DFT results

compound	space group	system	method	remark	result	experiment
Ac3BiSn4O14	R-3m	-	r²SCAN	-	electron mass m* in the basal (ab) plane 0.53 m₀; effective mass of electrons along the crystallographic c axis 0.37 m₀	-
alpha-Zn2V2O7	C2/c	O 1s core level, reference: IrO2, in space group 136	r²SCAN	-	BE relative to the VBM 528.33 eV; core-level shift -1.67 eV; initial-state shift -2.91 eV; final-state contribution to the CLS 1.24 eV	-
Ba-Zn-Ga compound Ba2Zn4Ga	P2_1/m, no. 11	-	r²SCAN	-	incompressibility 34 GPa	-
La-Ni-Rh-Sn compound La2NiRhSn4	Amm2, no. 38	-	r²SCAN	-	mean atomic volume 24.2 Å3/atom	-
Zr-Ru-Zn compound ZrRuZn4	F-43m, no. 216	-	r²SCAN	-	stiffness coefficient c11 289 GPa; stiffness coefficient c12 88.1 GPa; stiffness coefficient c44 84.6 GPa	-
V-Cr-Au compound V5Cr4Au	P4/mmm, no. 123	-	r²SCAN	-	incompressibility 135 GPa	-
VH2(110)/Sr2ZnN2(001) interface	-	-	r²SCAN+rVV10	-	shortest interfacial contact distance 1.86 Å; dipole-induced potential shift at the interface 3.05 eV	-
bismuth aluminum sulfide BiAl2S4	P4/nnc, no. 126	chlorine at the sulfur position (Cl_S)	DD-RSH-CAM	further charges may be stable	trap level E_t − E_v (+/-) 2.77 eV; trap depth E_c − E_t (+/-) 1.05 eV	-
Co5Ga3Ge2	Cmcm	-	r²SCAN	-	magnetic moment per atom 0.00 μB per atom	-
Sc-Ir-Cu-In compound Sc4IrCu2In	R-3m, no. 166	-	r²SCAN	metallic, and in good metals electrons carry most of the heat	Pugh's ratio B/G 2.41; compressional wave velocity 4.79 km/s; transverse wave speed c_T 2.47 km/s; average speed of sound 2.77 km/s; θ_Debye 313 K; κ_L,min 0.78 W/mK	-
chromium sulfur bromide	Pmmn, no. 59	-	r²SCAN+rVV10	-	magnetic moment per atom 1.00 μB per atom	saturation moment per atom 0.9167 μB (orthorhombic layered van der Waals, single crystal, in a saturating field, magnetization)
calcium zinc phosphide Ca3Zn4P2	P-62m, no. 189	-	r²SCAN	-	average Bader volume per Ca atom 13.3 Å³; average Bader volume per Zn atom 19.0 Å³; average Bader volume per P atom 28.5 Å³	-
sodium manganese aluminum fluoride NaMnAlF6	P-31c, no. 163	-	r²SCAN+U shifted to the HSE06 gap	-	refractive index perpendicular to the c axis at 589 nm 1.42; refractive index for 589 nm light polarised parallel to the c-axis 1.41	-
hafnium tantalum carbide HfTa2C	Cmmm, no. 65	-	r²SCAN	-	DOS near E_F (about ±0.2 eV) 0.492 states/eV per atom; mean Fermi speed 4.348 10⁵ m/s	-
lanthanum scandium silicide LaScSi3	Cmcm, no. 63	-	r²SCAN	-	density of states at the Fermi energy 0.40 per eV per atom	-
erbium iron silicide ErFe2Si2	I4/mmm, no. 139	-2% (001) biaxial strain	PBEsol	-	mean atomic volume 14.1 Å3/atom	-
Sr-Mg-Au compound SrMg6Au4	P-6m2, no. 187	-	r²SCAN	-	average QTAIM charge of Sr 1.39 e; average QTAIM charge of Mg 1.50 e; average QTAIM charge of Au -2.59 e	-
Y-Mg-Cu compound Y2MgCu2	C2/c, no. 15	-	r²SCAN	-	formation energy per atom -0.18 eV/atom	-
P-6m2 InSe(0001) on Fm-3m CaF2(111)	-	-	r²SCAN+rVV10 with HSE06 band edges	-	band offset VBM(InSe) − VBM(CaF2) 4.02 eV; band offset CBM(InSe) − CBM(CaF2) -4.37 eV	-
lanthanum cobalt sulfide La12Co5S	C2/m, no. 12	-	r²SCAN+rVV10	-	number of 3p electrons per sulfur atom in filled states 4.4; band center ε_3p − E_F of occupied S states -4.52 eV	-
AgSbO3	Fd-3m	electrons	HSE06 + spin-orbit coupling	-	Seebeck coefficient at 900 K and a carrier concentration of 1e+18 cm⁻³ -466 μV/K; Seebeck coefficient at 900 K and a carrier concentration of 1e+19 cm⁻³ -272 μV/K; Seebeck coefficient at 900 K and a carrier concentration of 1e+20 cm⁻³ -106 μV/K	-
iron-cobalt-niobium metallic glass (53 at.% Fe, 36 at.% Co and 11 at.% Nb)	-	-	r²SCAN	a learned potential made the glass; some cells are partly ordered	constant-volume specific heat (harmonic approximation, 100 K) 0.227 J/(g K); constant-volume specific heat (harmonic approximation, 150 K) 0.305 J/(g K); constant-volume specific heat (harmonic approximation, 200 K) 0.344 J/(g K); constant-volume specific heat (harmonic approximation, 250 K) 0.365 J/(g K); constant-volume specific heat (harmonic approximation, 300 K) 0.377 J/(g K); constant-volume specific heat (harmonic approximation, 400 K) 0.390 J/(g K)	-
EuPd(IO3)4	P1, no. 1	-	HSE06	-	computed minimum direct band gap 0.52 eV	-
AlSb	P63/mmc	-	PBEsol	-	elastic stiffness c33 103.2 GPa; elastic stiffness c44 22.26 GPa; Hill-averaged Poisson ratio 0.357; polycrystalline longitudinal sound velocity 4.224 km/s; transverse sound velocity v_t of the polycrystalline aggregate 1.992 km/s; Debye temperature Θ_D from the average sound velocity 234.3 K	AlSb (F-43m): Poisson's ratio 0.268 (isotropic average of measured elastic constants), longitudinal speed of sound 4.85 km/s (298 K), transverse speed of sound 2.84 km/s, Debye temperature 292 K (referred to 0 K)
La-Ga-Sn compound LaGaSn	P3m1, no. 156	-	r²SCAN	-	shear modulus μ 40.5 GPa; E-modulus 99.7 GPa; negative ratio of transverse to axial strain 0.23; mass density 6.68 g/cc; K 59.8 GPa; Ranganathan–Ostoja-Starzewski anisotropy index 0.97	-
BaTi2P2	I4/mmm	-	PBEsol	-	bulk resistivity at room temperature 33.1 uOhm cm	-
yttrium scandium thallium sulfide YScTl2S4	P2/m, no. 10	-	r²SCAN	-	transverse sound velocity v_t of the polycrystalline aggregate 2.326 km/s; Debye temperature Θ_D from the average sound velocity 263.9 K	-
Ru2SiGe	P3m1, no. 156	-	r²SCAN	-	mean atomic volume 13.0 Å3/atom	-
BaCaAsH	P63mc	-	r²SCAN+rVV10	-	number of 1s electrons per hydrogen atom in filled states 1.6; occupied H 1s band centre relative to the VBM -2.35 eV	-
Pd2Si(10-10)/PbS(100) interface	-	-	r²SCAN+rVV10	-	shortest interfacial contact distance 2.32 Å	-
PbSnTeSe	R3m, no. 160	-	r²SCAN+rVV10	-	magnetic moment per atom 0.00 μB per atom	-
LiNbO3-type zinc metatitanate	R3c, no. 161	ε_[1-100] = -1.6%, uniaxial	LDA	-	computed VBM–CBM gap 2.78 eV	unstrained ZnTiO3 (R-3): band gap 3.06 eV